| Crystal | Space group | Case | Method | Remark | Result | measured |
|---|---|---|---|---|---|---|
| AlIrHfMg | F-43m | - | BEEF-vdW | - | C44 105.2 GPa; median photon energy hν for optical transitions 3.163 eV; Poisson's ratio from the Hill-averaged bulk and shear moduli 0.313; polycrystalline longitudinal elastic wave velocity v_l 4.635 km/s; transverse wave speed c_T in a polycrystalline solid 2.418 km/s; θ_D from the mean sound velocity 315.5 K | - |
| CsRbK2Ca4P4 | I4mm | - | SevenNet-l3i5 (machine-learned potential) | - | C44 4.64 GPa; Poisson's ratio from the Hill-averaged bulk and shear moduli 0.318; polycrystalline longitudinal elastic wave velocity v_l 3.665 km/s; transverse wave speed c_T in a polycrystalline solid 1.894 km/s; θ_D from the mean sound velocity 196.8 K | - |
| Ir2BaAs2 | I4/mmm | - | MACE-MPA-0 (machine-learned potential) | - | C44 32.26 GPa; Poisson's ratio from the Hill-averaged bulk and shear moduli 0.301; polycrystalline longitudinal elastic wave velocity v_l 3.628 km/s; transverse wave speed c_T in a polycrystalline solid 1.936 km/s; θ_D from the mean sound velocity 229.4 K | Debye temperature = 202 K (polycrystal, calorimetric, T³ term of the heat capacity) |
| Sn4ZnFe2 | R-3m | - | PET-OMat-S (machine-learned potential) | not the ground state | C44 26.34 GPa; Poisson's ratio from the Hill-averaged bulk and shear moduli 0.264; polycrystalline longitudinal elastic wave velocity v_l 3.188 km/s; transverse wave speed c_T in a polycrystalline solid 1.805 km/s; θ_D from the mean sound velocity 218.2 K | - |
| MnCo3 | R-3m | - | MACE-MPA-0 (machine-learned potential) | - | C44 65.06 GPa; Poisson's ratio from the Hill-averaged bulk and shear moduli 0.249; polycrystalline longitudinal elastic wave velocity v_l 5.103 km/s; transverse wave speed c_T in a polycrystalline solid 2.948 km/s; θ_D from the mean sound velocity 435.8 K | - |
| CuAuAg2 | P4/mmm | - | EAM (force field) | - | C44 58.72 GPa; Poisson's ratio from the Hill-averaged bulk and shear moduli 0.369; polycrystalline longitudinal elastic wave velocity v_l 3.827 km/s; transverse wave speed c_T in a polycrystalline solid 1.742 km/s; θ_D from the mean sound velocity 232.9 K | - |
| AsSeBr | P63mc | - | PET-OMAD-S+D3(BJ) (machine-learned potential) | - | C44 17.66 GPa; Poisson's ratio from the Hill-averaged bulk and shear moduli 0.270 | - |
| Ni3Pt2 | I4/mmm | at the lattice parameters of Pt2Ag3 | SevenNet-0 (machine-learned potential) | - | C44 5.57 GPa; Poisson's ratio from the Hill-averaged bulk and shear moduli 0.390; polycrystalline longitudinal elastic wave velocity v_l 2.665 km/s; transverse wave speed c_T in a polycrystalline solid 1.134 km/s; θ_D from the mean sound velocity 148.8 K | - |
| GaCd2CuTe4 | I-4 | - | PET-MAD-S 1.6 (machine-learned potential) | - | C44 25.31 GPa; Poisson's ratio from the Hill-averaged bulk and shear moduli 0.324; polycrystalline longitudinal elastic wave velocity v_l 3.426 km/s; transverse wave speed c_T in a polycrystalline solid 1.750 km/s; θ_D from the mean sound velocity 185.7 K | - |
| NiMn6Fe2Sc3 | R-3m | - | PET-OMat-S (machine-learned potential) | - | C44 59.32 GPa; Poisson's ratio from the Hill-averaged bulk and shear moduli 0.389 | - |
| Na2KP | Fm-3m | - | DFT (PBEsol) | - | C44 17.35 GPa; Poisson's ratio from the Hill-averaged bulk and shear moduli 0.250; polycrystalline longitudinal elastic wave velocity v_l 4.661 km/s; transverse wave speed c_T in a polycrystalline solid 2.691 km/s; θ_D from the mean sound velocity 313.1 K | - |
| Ga7P4Sb3 | R3m | - | DFT (PBEsol) | - | C44 34.60 GPa; Poisson's ratio from the Hill-averaged bulk and shear moduli 0.249; empirically estimated Vickers hardness 5.990 GPa; polycrystalline longitudinal elastic wave velocity v_l 4.913 km/s; transverse wave speed c_T in a polycrystalline solid 2.840 km/s; θ_D from the mean sound velocity 327.4 K | - |
| Ga3AlFe2O8 | R-3m | - | MACE-MPA-0 (machine-learned potential) | not the ground state | C44 49.01 GPa; Poisson's ratio from the Hill-averaged bulk and shear moduli 0.353; polycrystalline longitudinal elastic wave velocity v_l 6.815 km/s; transverse wave speed c_T in a polycrystalline solid 3.249 km/s; θ_D from the mean sound velocity 491.3 K | - |
| CoPd2Ni4 | R3m | - | MACE-MPA-0 (machine-learned potential) | - | C44 78.79 GPa; Poisson's ratio from the Hill-averaged bulk and shear moduli 0.307; polycrystalline longitudinal elastic wave velocity v_l 5.659 km/s; transverse wave speed c_T in a polycrystalline solid 2.988 km/s; θ_D from the mean sound velocity 429.5 K | - |
| Ag2Au2CaBa | P-3m1 | - | PET-OMAD-S (machine-learned potential) | - | C44 15.81 GPa; Poisson's ratio from the Hill-averaged bulk and shear moduli 0.342; polycrystalline longitudinal elastic wave velocity v_l 2.943 km/s; transverse wave speed c_T in a polycrystalline solid 1.444 km/s; θ_D from the mean sound velocity 165.7 K | - |
| Fe4TiZr | F-43m | - | DFT (PBEsol) | doubtful | C44 91.40 GPa; maximum site-projected spin moment 1.696 μ_B; Poisson's ratio from the Hill-averaged bulk and shear moduli 0.310; polycrystalline longitudinal elastic wave velocity v_l 5.955 km/s; transverse wave speed c_T in a polycrystalline solid 3.123 km/s; θ_D from the mean sound velocity 441.6 K | - |
| SnZnPb2S4 | R-3m | - | PET-OMAD-S (machine-learned potential) | - | C44 32.16 GPa; Poisson's ratio from the Hill-averaged bulk and shear moduli 0.408 | - |
| B6P3BiSb2 | P3m1 | - | MACE-MPA-0 (machine-learned potential) | - | C44 57.28 GPa; Poisson's ratio from the Hill-averaged bulk and shear moduli 0.320; polycrystalline longitudinal elastic wave velocity v_l 6.309 km/s; transverse wave speed c_T in a polycrystalline solid 3.245 km/s; θ_D from the mean sound velocity 435.0 K | - |
| Al3PO7 | R3m | - | MACE-MPA-0 (machine-learned potential) | - | C44 78.73 GPa; Poisson's ratio from the Hill-averaged bulk and shear moduli 0.279; polycrystalline longitudinal elastic wave velocity v_l 9.230 km/s; transverse wave speed c_T in a polycrystalline solid 5.108 km/s; θ_D from the mean sound velocity 775.2 K | - |
| Ni2PdCo3Fe6 | P4/mmm | - | SevenNet-0 (machine-learned potential) | - | C44 74.53 GPa; Poisson's ratio from the Hill-averaged bulk and shear moduli 0.336; polycrystalline longitudinal elastic wave velocity v_l 4.554 km/s; transverse wave speed c_T in a polycrystalline solid 2.265 km/s; θ_D from the mean sound velocity 332.7 K | - |
| ZnSiN2 (zinc silicon nitride) | P3m1 | - | PET-MAD-S 1.6 (machine-learned potential) | - | C44 83.22 GPa; Poisson's ratio from the Hill-averaged bulk and shear moduli 0.262; polycrystalline longitudinal elastic wave velocity v_l 8.196 km/s; transverse wave speed c_T in a polycrystalline solid 4.656 km/s; θ_D from the mean sound velocity 705.3 K | - |
| Cu2Au3 | R-3m | - | MACE-MPA-0 (machine-learned potential) | - | C44 16.22 GPa; Poisson's ratio from the Hill-averaged bulk and shear moduli 0.410; polycrystalline longitudinal elastic wave velocity v_l 3.300 km/s; transverse wave speed c_T in a polycrystalline solid 1.288 km/s; θ_D from the mean sound velocity 172.5 K | - |
| VWMoRu | F-43m | - | DFT (PBEsol) | - | C44 117.2 GPa; Poisson's ratio from the Hill-averaged bulk and shear moduli 0.316; polycrystalline longitudinal elastic wave velocity v_l 5.995 km/s; transverse wave speed c_T in a polycrystalline solid 3.112 km/s; θ_D from the mean sound velocity 426.4 K | - |
| NiCo2Mo3Si3 | P3m1 | - | PET-OMat-S (machine-learned potential) | - | C44 58.04 GPa; Poisson's ratio from the Hill-averaged bulk and shear moduli 0.395; polycrystalline longitudinal elastic wave velocity v_l 5.751 km/s; transverse wave speed c_T in a polycrystalline solid 2.394 km/s; θ_D from the mean sound velocity 331.4 K | - |
| NaLaTi2O6 (sodium lanthanum titanate) | R3 | - | HSE12s | doubtful | C44 -42.62 GPa | - |
| RuSnGe | F-43m | - | AM05 | - | C44 11.63 GPa; Poisson's ratio from the Hill-averaged bulk and shear moduli 0.448; polycrystalline longitudinal elastic wave velocity v_l 4.204 km/s; transverse wave speed c_T in a polycrystalline solid 1.293 km/s; θ_D from the mean sound velocity 164.7 K | - |
| Ni3Pu | Pm-3m | - | r2SCAN meta-GGA | doubtful | C44 7.09 GPa; maximum site-projected spin moment 4.210 μ_B; Poisson's ratio from the Hill-averaged bulk and shear moduli 0.448; polycrystalline longitudinal elastic wave velocity v_l 3.533 km/s; transverse wave speed c_T in a polycrystalline solid 1.082 km/s; θ_D from the mean sound velocity 152.5 K | - |
| PdTa2 | P4/nmm | - | PET-OMat-S (machine-learned potential) | - | C44 77.22 GPa; Poisson's ratio from the Hill-averaged bulk and shear moduli 0.349; polycrystalline longitudinal elastic wave velocity v_l 4.225 km/s; transverse wave speed c_T in a polycrystalline solid 2.033 km/s; θ_D from the mean sound velocity 263.5 K | - |
| Ca3SeO6 | R-3 | - | MACE-MPA-0+D3(BJ) (machine-learned potential) | - | C44 48.55 GPa; highest phonon frequency at q = 0 for the cell used in the calculation 683.5 1/cm; Poisson's ratio from the Hill-averaged bulk and shear moduli 0.310; polycrystalline longitudinal elastic wave velocity v_l 7.044 km/s; transverse wave speed c_T in a polycrystalline solid 3.699 km/s; θ_D from the mean sound velocity 532.1 K | - |
| AlNi6Mo | P4/mmm | - | EAM (force field) | - | C44 85.83 GPa; Poisson's ratio from the Hill-averaged bulk and shear moduli 0.361; polycrystalline longitudinal elastic wave velocity v_l 4.700 km/s; transverse wave speed c_T in a polycrystalline solid 2.191 km/s; θ_D from the mean sound velocity 321.4 K | - |